Simulation summary

HSE06 hybrid DFT run on francium silver americium chloride (Fr₂AgAmCl₆) (Fm-3m) finished: computed electronic band gap = 2.43 eV
r2SCAN meta-GGA run on Nb2Pt3Zn (P4/mmm) finished: computed electronic band gap = 0.00 eV
v2-sregTM run on barium nickel sulfide (BaNiS₃) (P6₃/mmc) finished: computed electronic band gap = 0.00 eV
HSE06 hybrid DFT run on barium calcium vanadium oxide (BaCa₂V₂O₈) (R-3m) finished: computed electronic band gap = 5.10 eV
HSE06 hybrid DFT run on thorium hafnium titanium oxide (Th₁₄Hf₇TiO₄₄) (P1) finished: computed electronic band gap = 5.08 eV
HSE06 hybrid DFT run on Ca2 F3 La1 O4 (Cmcm) finished: computed electronic band gap = 5.56 eV
r2SCAN meta-GGA run on barium strontium aluminum oxide (BaSrAl₄O₈) (P-31m) finished: computed electronic band gap = 5.22 eV
r2SCAN meta-GGA run on Fe7Pt (P4/mmm) finished: computed electronic band gap = 0.00 eV
HSE06 hybrid DFT run on Se1 Te1 U1 (Pnma) finished: computed electronic band gap = 0.17 eV
MS-PBEl run on Pt-Ni-In compound PtNi₂In (I-4m2) finished: computed electronic band gap = 0.00 eV
CAM-B3LYP+SOC run on In2S3 (C2/m), +3% biaxial strain in the (001) plane, other dimensions held finished: computed electronic band gap = 4.36 eV [measured: unstrained In2S3 (β, I41/amd): band gap = 2.0 eV (direct)]
r2SCAN meta-GGA run on Cs-K-Ag compound Cs₂KAg (P2₁/m) finished: computed electronic band gap = 0.00 eV
HSE06 hybrid DFT run on Cu2 Ge1 Hg1 S2 Te2 (Fmm2), lattice parameters set to Cu₂HgSnS₂Te₂ values (remark: doubtful) finished: computed electronic band gap = 0.59 eV
HSE06 hybrid DFT run on Ag2 S2 Se1 Zr1 (C2/m) finished: computed electronic band gap = 1.67 eV
HSE06 hybrid DFT run on Si5C2N4 (Cmc21) finished: computed electronic band gap = 3.29 eV
r2SCAN meta-GGA run on Ta-Ir-Cu compound TaIrCu₄ (F-43m) finished: computed electronic band gap = 0.00 eV
HSE06 hybrid DFT run on dysprosium silver selenide (DyAgSe₂) (I4₁md) (remark: 4f levels left out) finished: computed electronic band gap = 1.44 eV
HSE06 hybrid DFT run on francium zinc fluoride (Fr₃ZnF₆) (Fm-3m) finished: computed electronic band gap = 0.23 eV
G0W0@r2SCAN run on powellite (CaMoO₄), at the r2SCAN geometry finished: computed electronic band gap = 5.68 eV [measured: band gap = 4.76 eV (single crystal, optical absorption edge)]
r2SCAN meta-GGA run on La-Ni-Al compound LaNiAl₃ (I4mm) finished: computed electronic band gap = 0.00 eV
HSE06 hybrid DFT run on MgInTiS4 (Imma) finished: computed electronic band gap = 1.64 eV
r2SCAN+rVV10 run on Ta-Mn-Pd compound Ta₂MnPd₉ (P4/mmm) finished: computed electronic band gap = 0.00 eV
r2SCAN+rVV10 run on mercury cadmium phosphide (HgCdP₄) (Pc) finished: computed electronic band gap = 0.54 eV
HSE06 hybrid DFT run on Ge2 Hf1 O8 Ti1 (C2/m), lattice parameters set to HfSnGe₂O₈ values finished: computed electronic band gap = 2.94 eV